Computed values

When Au2KAsP2 (space group C2/c) is calculated with r²SCAN+rVV10, the density is 7.07 g/cm³ and the cohesive energy is 3.41 eV/atom.

In experiments on NbN (Fm-3m), the volume is 10.50 Å³/atom (diffraction). When niobium nitride (NbN) (space group P-62m) is calculated with vdW-DF-cx, the volume is 11.3 Å³/atom.

We ran DFT (PBE) on cesium metatitanate (Cs2TiO3) (space group Cmcm) and found that its formation energy is -2.40 eV/atom.

When gamma-titanium aluminide (space group P4/mmm) (-1.5% (001) biaxial strain) is calculated with DFT (PBEsol), the lowest optical phonon at the zone centre (negative if imaginary) is 267.9 cm⁻¹.

When ordered Sc0.5Al0.5N (space group P4/mmm) ([110] axis strained uniaxially by +3.6%) is calculated with DFT (PBEsol), the volume is 10.1 Å³/atom.

When CuAu-ordered GaAlN2 (space group P-4m2) (+2.4% biaxial strain in the (001) plane) is calculated with PBE+D3(BJ), the mean electron effective mass is 0.25 m_e.

We ran DFT-LDA on an atomically thin sheet of vanadium tetrafluoride (VF4) and found that its largest spin moment on one atom is 0.959 μB.

When Ru3AcSi2 (space group P6/mmm) is calculated with r2SCAN meta-GGA, the formation energy is -0.65 eV/atom.